DFT results

monoclinic C3H5N4NaO6 [#14] / r²SCAN+rVV10 / stiffness matrix element C46: 5.0 GPa
tetragonal Ta4ZnSi [#124] / DFT-r2SCAN / compression modulus: 213 GPa
tetragonal ordered In0.75Ga0.25As [#139], (001) plane strained biaxially by -1.6% / DFT-PBEsol / cell volume per atom: 21.2 Å^3/atom
film of Au (111) on cubic C (111) / r²SCAN+rVV10 (remark: this method failed a lab check: work of separation) / work per unit area to separate the interface into two free surfaces: 0.829 J/m²
monoclinic CaH2P2O7 (calcium dihydrogen diphosphate) [#15], Na_Ca / r²SCAN with HSE06 band edges (remark: further charges may be stable) / unpaired electron number in the q = 0 state: 1 / unpaired electron number in the q = -1 state: 0.00
Pd3Pt3Cu2 [Pmmm] / DFT-r2SCAN / interband ε2 at 0.5 eV: 92 / interband ε2 at 0.75 eV: 69 / interband ε2 at 1 eV: 39 / interband ε2 at 1.25 eV: 34 / interband ε2 at 1.5 eV: 28 / interband ε2 at 2 eV: 19
monoclinic Ca2LaNi4Al2 [#12] / DFT-r2SCAN / compression modulus: 70 GPa
θ-aluminium oxide, Mo_Al (6-fold site), sublattice concentration 1/12 / B1WC (remark: doubtful: differences from other cells or methods may come from unequal k-meshes, smearings or other settings) / largest local spin magnetic moment μ_spin: 2.502 Bohr magnetons
FeZnAl2 [P4/mmm] / DFT-r2SCAN / unscreened Drude plasma frequency ħω_p: 4.42 eV / minimum Drude plasma frequency over polarization directions: 4.08 eV / lowest plasmon energy ħω_pl: 17.93 eV / absorptance averaged over the solar spectrum in the opaque limit: 40 % / luminous transmittance T_lum for a 10 nm thin film: 19 % / spectral extent of optical hyperbolicity: 0.00 eV
Ga5As3Se3 [Pmm2], interstitial H / r²SCAN+rVV10 with HSE06 band edges / (+/-) level relative to the valence band maximum: 1.33 eV / (+/-) level's depth below the conduction band minimum: 0.14 eV
tetragonal ordered YTiGe0.5Si0.5 [#99] / DFT-r2SCAN (remark: metallic, and in good metals electrons carry most of the heat) / electronic thermal conductivity from the Wiedemann–Franz law at 300 K: 11 W/(m K) / bulk/shear modulus ratio: 1.49 / longitudinal speed of sound: 5.94 km s⁻¹ / S-wave velocity VS: 3.54 km s⁻¹ / vm: 3.92 km s⁻¹ / Debye temperature (ΘD): 423 K / minimum lattice contribution to the thermal conductivity: 0.95 W/(m K)
rhombohedral Na2PtBr6 (sodium hexabromoplatinate) [#148] / PET-MAD-S 1.6+D3(BJ) (machine-learned potential) / formation energy: -1.22 eV per atom [measured: Na2PtBr6 (phase not stated): formation enthalpy -221.8 kcal/mol, or -1.069 eV/atom (298 K)]
monoclinic AuIn8Sn2 [#12] / DFT-r2SCAN / absorption cross section per particle volume (C_abs/V) for a small sphere immersed in water, 400 to 700 nm: 5.8 μm²/μm³ / absorption cross section per particle volume (C_abs/V) for a small sphere immersed in water, 700 to 1350 nm: 1.6 μm²/μm³
tetragonal MgC2 (magnesium dicarbide) [#136], (110) plane strained biaxially by +1.6% / DFT (LDA) (remark: without LO-TO splitting) / ω_max(Γ): 1967 1/cm
orthorhombic TaWAs2 [#26], superlattice period 1 + 1 / DFT-r2SCAN / mean bond length at the Ta site for 8-fold coordination: 2.712 Å
monoclinic Ba2Ca(PO4)2 [#12] / DFT-HSE06 / calculated electronic band gap: 5.55 eV
hexagonal YAuSi [#194] / OFR2 / cell volume per atom: 20.2 Å^3/atom [measured: YAuSi (P63mc): volume 20.03 Å³/atom (diffraction)]
tetragonal Ir4Ni5(100) surface [#139], film 7.8 angstroms in thickness / DFT-r2SCAN / average DOS within approximately ±0.2 eV of the Fermi level: 1.155 states/eV per atom / electron spin polarization in an energy window around EF: -21.18 % / largest local spin magnetic moment μ_spin: 0.994 Bohr magnetons
cubic HfCrFeAl [#216] / DFT-r2SCAN / formation energy: -0.22 eV per atom
monoclinic C7H4AgNO2S2 [#14] / r²SCAN+rVV10 shifted to the HSE06 gap / calculated E_onset − Eg: 0.04 eV / photon energy hν at the 10 per micron onset of direct absorption: 2.91 eV / direct contribution to the absorption coefficient at 589 nm: 0.00 per μm / ideal PCE at 0.5 μm absorber thickness (direct transitions only): 9.7 %
monoclinic Y6InSe3S2 [#12] / DFT-r2SCAN / average Y Bader charge: 1.70 e / average In Bader charge: -1.96 e / average Se Bader charge: -1.58 e / average S Bader charge: -1.75 e
orthorhombic RbNp2Cl7 [#65] / r²SCAN+rVV10 shifted to the HSE06 gap / photon energy hν at the 1 per micron onset of direct absorption: 3.58 eV / calculated E_onset − Eg: 0.05 eV / direct contribution to the absorption coefficient at 589 nm: 0.00 per μm / ideal PCE at 0.5 μm absorber thickness (direct transitions only): 0.9 %
trigonal Nb2C (niobium subcarbide) [#164], Ag_Nb, sublattice concentration 1/18 / vdW-DF3-opt1 (remark: doubtful: it includes the strain energy of another functional's geometry) / substitutional energy: 2.85 eV
melt-quenched amorphous Ge–Te–S (21 at.% Ge, 35 at.% Te and 44 at.% S) / r²SCAN+rVV10 (remark: a learned potential made the glass; the alloy has partly unmixed; this method failed its lab check; its conductivities tend to be low) / Allen-Feldman thermal conductivity at 100 K: 0.127 W/(m K) / Allen-Feldman thermal conductivity at 150 K: 0.138 W/(m K) / Allen-Feldman thermal conductivity at 200 K: 0.143 W/(m K) / Allen-Feldman thermal conductivity at 250 K: 0.147 W/(m K) / Allen-Feldman thermal conductivity at 400 K: 0.151 W/(m K) / Allen-Feldman thermal conductivity at 500 K: 0.152 W/(m K)